Compound & Space group & Case & experiment & Method & Remark & Result \\
\hline
Pb$_{3}$Na$_{6}$P$_{4}$S$_{16}$ & R3m & - & - & r2SCAN & - & specific heat c$_{v}$ at 298 K 0.460 kJ/(kg K) \\
PdYF$_{5}$ & P$\bar{1}$ & - & - & r2SCAN & - & static relative permittivity 6.5 \\
gamma′-GaSe & - & - & GaSe (P-6m2): thermal conductivity 16.2 W/(m K) (single crystal, in the basal plane, 300 K, read from curves of Guseinov & Rasulov 1966); GaSe (phase not stated): thermal conductivity 9 W/(m K) (in the basal plane) & r²SCAN+D3(BJ) & - & wavenumber of the lowest-lying optical phonon at the Brillouin zone centre (negative if imaginary) 60.28 cm⁻¹; average κ$_{L}$ at room temperature 15.48 W/mK; phonon thermal conductivity κ$_{ph}$ in the plane normal to c at room temperature 22.30 W/mK; mean phonon thermal conductivity κ$_{ph}$ at room temperature, excluding phonon-isotope scattering 16.14 W/mK \\
Rh2MoIn & P4/mmm & - & - & r2SCAN & - & elastic modulus c$_{11}$ 400 GPa; elastic modulus c$_{12}$ 101 GPa; elastic modulus c$_{13}$ 157 GPa; elastic modulus c$_{33}$ 313 GPa; elastic modulus c$_{44}$ 115 GPa; elastic modulus c$_{66}$ 76.1 GPa \\
AlRhZr & Pnma & - & - & r2SCAN & - & enthalpy of formation -0.93 eV atom⁻¹ \\
Fr$_{2}$ZnFeC$_{6}$N$_{6}$ & Fm$\bar{3}$m & - & - & r2SCAN & - & N-site field-gradient asymmetry parameter 0.00; abs(C$_{Q}$) for N 2.73 MHz; maximum nitrogen nuclear quadrupole resonance (NQR) frequency 2.05 MHz \\
In$_{3}$Ca$_{7}$O$_{2}$(001) surface & Cmmm & Ca$_{5}$O$_{2}$ termination above Ca$_{2}$In$_{3}$ and, on the other side, Ca$_{2}$In$_{3}$ termination above Ca$_{5}$O$_{2}$ & - & r2SCAN & - & surface energy γ̄ (mean of top and bottom surfaces) 0.84 J/m^2; isotropic part of the mean tensile surface stress 0.3 N/m \\
wurtzite ZnO & P63mc & (10-10) surface & surface ionisation energy 7.82 eV ((10-10) face), surface electron affinity 4.6 eV (single crystal, (10-10) face, sputtered and annealed, extrapolated to time zero after annealing, ARUPS) & HSE06, as a correction to r²SCAN+rVV10 & - & HSE06 E$_{vac}$ − E$_{VBM}$ at the most stable surface 7.03 eV; surface electron affinity (EA) from the HSE06 hybrid functional 4.48 eV \\
Au$_{3}$K$_{3}$Sb$_{2}$ & R$\bar{3}$m & missing Sb atom (v$_{Sb}$), in the growth limit that most favours this defect & - & r²SCAN+rVV10 with HSE06 band edges & - & formation energy (E$_{F}$ = E$_{g}$/2) 0.88 eV \\
P6/mmm SrPd5(11-21) on R-3 MgPdF6(01-12) & - & - & - & r²SCAN+rVV10 & this method failed a lab check: work of separation & W$_{sep}$ 2.85 J/m^2 \\
Bi$_{3}$Mg$_{2}$Ba$_{2}$ & C2/m & - & - & r²SCAN+rVV10 & - & closest Mg–Bi contact distance 2.89 Å; nearest-neighbour Bi–Bi distance 3.02 Å; closest Ba–Bi contact distance 3.52 Å \\
In$_{12}$AgLa$_{3}$ & P4/mmm & - & - & r2SCAN & - & La 5d PDOS at E$_{F}$ (states/eV/La atom) 0.43; La 4f PDOS at E$_{F}$ (states/eV/La atom) 0.10; Ag 4d PDOS at E$_{F}$ (states/eV/Ag atom) 0.044; In 5s PDOS at E$_{F}$ (states/eV/In atom) 0.076; In 5p PDOS at E$_{F}$ (states/eV/In atom) 0.23 \\